DFT results

Within HSE06, AgBiNpS4 (Imma) is found to have a calculated minimum direct band gap of 1.71 eV.
Within HSE06, Na2ZrI6 (R-3) is found to have a calculated minimum direct band gap of 2.67 eV and a bandgap calculated with spin–orbit coupling (SOC) of 2.32 eV.
When NaV2O5 (Pmmn) is measured, the optical gap is 0.9 eV (single crystal, 300 K, ellipsometry). Within r2SCAN+U, alpha′-NaV2O5 is found to have a calculated minimum direct band gap of 0.91 eV.
SrNb2N4 (Pnma) was studied in HSE06, where its calculated minimum direct band gap equals 2.32 eV, its mass density equals 6.20 g/cm3 and its decomposition energy ΔE_d (compound minus competing phases) equals 14 meV/atom.